Simulation summary

[LDA] Mo2NbTa (P2/m): calculated band gap = 0.00 eV
[r2SCAN] Ru2SiTe4 (Fd-3m): calculated band gap = 0.00 eV
[PBE0@PBE] CdSe3Zn2 (P3m1), [11-20] axis strained uniaxially by +0.5%: calculated band gap = 2.40 eV
[r2SCAN] BaInOSb (Pmn21): calculated band gap = 1.38 eV
[HSE06] O4TiZr (I41/amd): calculated band gap = 5.10 eV; vs lab value: O4TiZr (alloy, Pbcn): band gap = 3.65 eV (diffuse reflectance at room temperature)
[HSE06] MnNaP (P4/nmm): calculated band gap = 1.77 eV
[HSE06] InGaN2 (R3m), +0.5% uniaxial strain along [0001]: calculated band gap = 1.27 eV; vs lab value: In0.5Ga0.5N (alloy, wurtzite, P63mc): band gap = 1.75 eV (film, 295 K, optical absorption)
[r2SCAN] Cu10ZnNiTe8 (P-4): calculated band gap = 0.00 eV
[GW (G0W0@PBE)] α-quartz O2Si: calculated band gap = 8.83 eV; vs lab value: band gap = 9.0 eV (quartz, approximate)
[vdW-DF-cx] Al2In4N3P3 (Cm), under +2.25% shear between [010] and [100]: calculated band gap = 0.00 eV
[PBEsol] Pt4YZr (F-43m), at 15 GPa: calculated band gap = 0.00 eV
[HSE06] FeLi3N2 (Ibam): calculated band gap = 3.09 eV
[PBEsol] Al2AsSb (P-4m2), +2% (001) biaxial strain: calculated band gap = 0.56 eV
[GW (G0W0@PBEsol)] cubic F2Pb, at 20 GPa: calculated band gap = 6.23 eV; vs lab value: F2Pb (CaF2 type, Fm-3m) at ambient pressure: band gap = 5.0 eV (approximate)
[HSE06] NaO8Pa3 (Cmmm): calculated band gap = 4.52 eV
[PBEsol] AgTi2 (I4/mmm): calculated band gap = 0.00 eV